First-principles data

At the r²SCANh level, trigonal Zn2CaN2 in P-3m1 shows a calculated lowest direct bandgap of 1.81 eV, a mass density of 5.41 g/cc and an energy above the convex hull of competing phases of -101 meV/atom. In the lab, it shows a band gap of 1.9 eV (crystalline Zn2CaN2, powder, 300 K, optical absorption). At the DFT-PBE level, IrCuGa2 in P4/mmm (remark: doubtful: it includes the strain energy of another functional's geometry) shows a formation enthalpy of -0.15 eV/atom. According to hybrid DFT (HSE06), K3TaSe4 in I-43m has a calculated lowest direct bandgap of 2.87 eV and a mass density of 3.83 g/cc. According to PBEsol+U+V, monoclinic MnNiLi2O4 in P2 (element: Mn) has a mean linear-response U of 7.19 eV, an average metal–ligand intersite Hubbard V from linear response of 1.08 eV and a d-projected weight at the valence-band maximum (VBM) within PBEsol+U+V of 8 %. At the DFT-PBEsol level, trigonal Al2Mo3TiC2 in P3m1 shows a mass density of 6.559 g/cc, an average nearest-neighbour interatomic distance of 2.259 Å, an a of 3.001 Å, a cell length c of 13.43 Å and a mean Mo-site bond distance (CN = 3) of 2.102 Å. At the PET-OMAD-S (machine-learned potential) level, PdAuInSb in P3m1 shows a V/N of 21.0 A^3/atom. At the PET-OMAD-S (machine-learned potential) level, KH in Fm-3m shows a vL (polycrystal) of 4.339 km/s, a speed of sound (shear waves, polycrystal) of 2.670 km/s and an elastic Debye temperature θD of 312.9 K. At the DFT-PBEsol level, 2H delafossite AlAgO2 shows an effective mass of electrons of 0.50 m₀. At the PET-OMat-S (machine-learned potential) level, NiAs-type MgS in P63/mmc shows a lowest zone-centre optic mode frequency (negative when imaginary) of 161.4 cm-1. According to DFT (r2SCAN), cubic IrK2H6 in Fm-3m has a V/N of 15.2 A^3/atom. According to GFN1-xTB (tight binding), Sn2GeSi in P-4m2 (+1.2% biaxial strain in the (001) plane) has a V/N of 28.2 A^3/atom. At the DFT-PBEsol level, rhombohedral ordered In0.5Al0.5N in R3m (remark: without LO-TO splitting) shows a top zone-centre optical mode of 717 cm-1. At the DFT (r2SCAN) level, orthorhombic NiYGe2 in Immm shows a net magnetization of 0.00 μB/atom. According to DFT (r2SCAN), hexagonal Co6MgGe6 in P6/mmm has a net magnetization of 0.00 μB/atom. According to DFT (r2SCAN), tetragonal NiRb3O4 in I-42m has a largest local moment of 2.13 Bohr magnetons, a saturation magnetic polarisation Js of 0.00 T and an energy by which FM order is favored over the best competing order of -2 meV per magnetic atom. At the PET-OMAD-S (machine-learned potential) level, B2 AlCo in Pm-3m (at 6 GPa) shows an incompressibility of 206 GPa. Experimentally, AlCo (CsCl type, Pm-3m) at ambient pressure has a bulk modulus of 162 GPa. At the DFT (r2SCAN) level, rhombohedral CuNiSrSi in R3m shows a solar absorptance of a flat surface of 41 %, a LSPR quality factor −ε′/ε″ (λ = 633 nm) of 0.47, a reflectivity at 633 nm of 58 % and a visible light transmittance of a 10 nm thick film of 48 %. At the HSE06@PBE level, a trigonal ordered In0.25Ga0.25Al0.5P(11-20) slab in P3m1 (5.9 Å thick) shows a calculated minimum direct band gap of 1.901 eV. At the PET-OMAD-S (machine-learned potential) level, tetragonal ordered ZnSe0.25Te0.75 in P-4m2 shows a formation enthalpy of -0.46 eV/atom. According to DFT (r2SCAN), orthorhombic VMnO3 in Pna21 has a formation enthalpy of -2.38 eV/atom. At the DFT (r2SCAN) level, cubic In3Sr in Pm-3m shows a spin polarization P of the electric current (P < 0 for minority spin) of 0.0 %. According to optB88-vdW, Pt has an average DOS within approximately ±0.4 eV of the Fermi level of 1.566 states/eV per atom. At the DFT (r2SCAN) level, hexagonal MoGdC2 in P63/mmc shows a mass density of 8.70 g/cc, an energy above the convex hull of competing phases of 93 meV/atom, an atomization energy per atom of 6.45 eV/atom and a density of states at the Fermi level of 0.31 per eV per atom. According to DFT-PBEsol, triclinic Pb3B4O6F6 in P1 has a net magnetization of 0.00 μB/atom.